First-principles data

Calculations on CaNi4GeP2 (P4/mmm) with r²SCAN yield a quadrupole coupling size (Ni) of 7.32 MHz, a highest NQR line (Ni) of 3.81 MHz, a field gradient Vzz (Ge) of 2.32 ×10²¹ V/m², a field gradient's asymmetry (Ge) of 0.00, a quadrupole coupling size (Ge) of 11.0 MHz and a highest NQR line (Ge) of 1.83 MHz.
With r2SCAN+rVV10, we obtain for the single-layer PtSe2/Ru(0001) interface a unrelaxed work of separation of 1.873 J/m², a spacing of 2.289 Å, a work function of the contact of 5.136 eV and a change of vacuum level on adding the sheet of -0.077 eV.
With r2SCAN+U, we obtain for PtCr2O6 (Pnnm) a rms displacement at 298 K (O, a) of 0.073 Å, a rms displacement at 298 K (O, b) of 0.064 Å and a rms displacement at 298 K (O, c) of 0.068 Å.
Calculations on CeTeCl (P4/nmm) with PET-OMat-S (machine-learned potential) yield a volume of 28.2 Å³ per atom.
Calculations on the molybdenum platinum sulfide Mo2PtS6 (P-3m1) with r2SCAN+rVV10 yield a density of 5.788 g/cm³, a mean distance to the nearest neighbour of 2.410 Å, a lattice constant a of 3.353 Å, a lattice constant c of 17.07 Å and a mean distance from the Mo site to its 6 nearest neighbours of 2.437 Å.
Calculations on Zr2MoIn intermetallic (P4/mmm) with r2SCAN with the coupling to phonons yield a Sommerfeld coefficient γ in r2SCAN of 7.75 mJ/(mol K²).
Experiment gives AgGaS2 (chalcopyrite, I-42d) a band gap of 2.7 eV (298 K). Calculations on silver gallium sulfide (AgGaS2) (Cc) with HSE06 yield a calculated band gap of 2.27 eV.
Calculations on Bi5MnFe4O15 (P1) with r2SCAN+U yield an effective density of valence states at 300 K of 4.4e+20 per cm³, a distance to the next valence band of its spin of 0.44 eV and a distance to the valence top of the other spin of 0.01 eV.
With r2SCAN+rVV10 with HSE06 band edges, we obtain for a Fm-3m CaS(100)/P4mm BaTiO3(100) heterostructure a valence offset (film less substrate) of 1.74 eV and a conduction offset (film less substrate) of 1.85 eV.
With r2SCAN + spin-orbit coupling, we obtain for the sodium rhodium tin oxide Na3Rh3SnO8 (R-3m) a valence spin splitting of 0.00 meV, a valence spin splitting coefficient α of 0.00 eV Å, a conduction spin splitting of 0.00 meV and a conduction spin splitting coefficient α of 0.00 eV Å.
Calculations on a 2D form of scandium oxychloride (ScOCl) (Pmmn) (2 layers) with HSE06+D3 yield a cleavage energy of 0.16 J/m².
With r2SCAN+rVV10, we obtain for the mercury cadmium sulfide Hg3CdS4 (I-42m) a mean electron mass of 0.04 electron masses.
Calculations on GeAs4S8 (F-43m) with HSE06 yield a calculated band gap of 1.46 eV.
Calculations on MnPaP2N6 (C2/c) with r²SCAN yield a Neel temperature of 63 K, a Curie Weiss temperature of -245 K and a slowest magnon speed of 4.0 km/s.
With HSE06, we obtain for CaLa2Ga3 intermetallic (P4/mmm) (-1.2% uniaxial strain along [001]) a lowest optical phonon at the zone centre (negative if imaginary) of 56.35 cm⁻¹.
Calculations on Na5LiCo2(CO3)2(PO4)2 (P1) with r2SCAN+U shifted to the HSE06 gap yield an onset of direct absorption at 1 per μm of 5.63 eV, a calculated onset above band gap of 0.89 eV, an onset of direct absorption at 10 per μm of 6.50 eV, a direct absorption at 589 nm of 0.00 per μm and an efficiency of an ideal solar cell 0.5 μm thick by direct absorption of 0.0 %.
In the lab, unstrained SiO2 (P42/mnm) shows an optical gap of 8.75 eV (single crystal, 290 K, optical absorption threshold). With PBEsol0, we obtain for silica (SiO2) (P21/c) (-3% biaxial strain in the (001) plane) a calculated smallest direct gap of 8.328 eV.
Calculations on Ga5P3Se3 (Pmm2) with r2SCAN + spin-orbit coupling yield a r2SCAN gap with the coupling of 1.07 eV.
With r2SCAN+U+rVV10 shifted to the HSE06 gap, we obtain for Tl2MnI2Br2 (C2/m) an onset of direct absorption at 1 per μm of 3.67 eV, a calculated onset above band gap of 0.34 eV, an onset of direct absorption at 10 per μm of 4.10 eV, a direct absorption at 589 nm of 0.00 per μm and an efficiency of an ideal solar cell 0.5 μm thick by direct absorption of 0.7 %.
Calculations on SrNiGa3 intermetallic (Cmcm) with r²SCAN yield an electrons per atom (filled shells, Ni 3d) of 8.9, a band centre from the Fermi level (filled shells, Ni 3d) of -1.75 eV, an electrons per atom (filled shells, Ga 4s) of 1.2, a band centre from the Fermi level (filled shells, Ga 4s) of -6.15 eV, an electrons per atom (filled shells, Ga 4p) of 2.3 and a band centre from the Fermi level (filled shells, Ga 4p) of -2.85 eV.
With r²SCAN, we obtain for the rubidium lanthanum actinium oxide Rb3LaAc2O6 (C2/m) a nearest neighbours (La–O) of 2.48 Å, a nearest neighbours (Ac–O) of 2.55 Å and a nearest neighbours (Rb–O) of 2.99 Å.
With r²SCAN, we obtain for the magnesium ruthenium oxide Mg3RuO6 (R-3) a mean phonon frequency of 369 cm-1, a Debye temperature of the mean phonon frequency of 708 K, a widest phonon gap of 62 cm-1, a zero point energy of 68.7 meV/atom and an isochoric specific heat at 298 K of 0.701 J/(g K).
With r²SCAN, we obtain for Zn4SSeTe2 (Cm) (+3% uniaxial strain along [010], other dimensions held) (remark: without LO-TO splitting) a top optical phonon of 288 cm⁻¹.
Calculations on the scandium aluminum oxide Sc3AlO (Cmmm) with r²SCAN yield a quadrupole coupling size (O) of 1.26 MHz and a highest NQR line (O) of 0.377 MHz.
Calculations on a (110)-oriented surface of Ba4Mg5Y intermetallic (P4/mmm) (11.6 Å film) with optB88-vdW yield a density of states within about 0.2 eV of the Fermi level of 1.002 states/eV per atom.
With HSE06, we obtain for the cobalt manganese oxide CoMnO3 (C2/m) a calculated band gap of 1.89 eV.
With r²SCAN, we obtain for SrCuIn intermetallic (C2/m) a nearest neighbours (Cu–Cu) of 2.54 Å, a nearest neighbours (Cu–In) of 2.74 Å and a nearest neighbours (Sr–Cu) of 3.18 Å.
With r2SCAN+rVV10, we obtain for P42/nmc HfO2(100) on F-43m VFeSb(110), fit 2 a work of separation of 1.70 J/m², a shortest distance across of 1.87 Å and an interface dipole of -1.49 eV.
With PBEsol, we obtain for In2PAs (Pmn21) a volume of 26.8 Å³ per atom.
Calculations on Nd4S3Br6 (C2/c) (at 300 K) with r2SCAN+rVV10 yield a lattice thermal conductivity (a) of 0.52 W/(m K), a lattice thermal conductivity (b) of 0.52 W/(m K) and a lattice thermal conductivity (c) of 0.82 W/(m K).
With r2SCAN+U+rVV10 shifted to the HSE06 gap, we obtain for MoAs2O7 (P21/c) a refractive index at long wavelengths of 1.98, an electronic permittivity of 3.93, a refractive index at 589 nm of 2.04, a birefringence at long wavelengths of 0.062, a birefringence at 589 nm of 0.075 and a Abbe number of 25.
With r²SCAN, we obtain for the zinc platinum rhodium oxide ZnPt2RhO6 (Cmmm) a unscreened plasma energy of free electrons of 2.25 eV, a least unscreened plasma energy over polarisations of 0.76 eV, a lowest plasmon of 1.30 eV, a width of clear window above plasmon of 0.03 eV, a sunlight absorbed by an opaque piece of 65 % and a daylight through a 10 nm film of 51 %.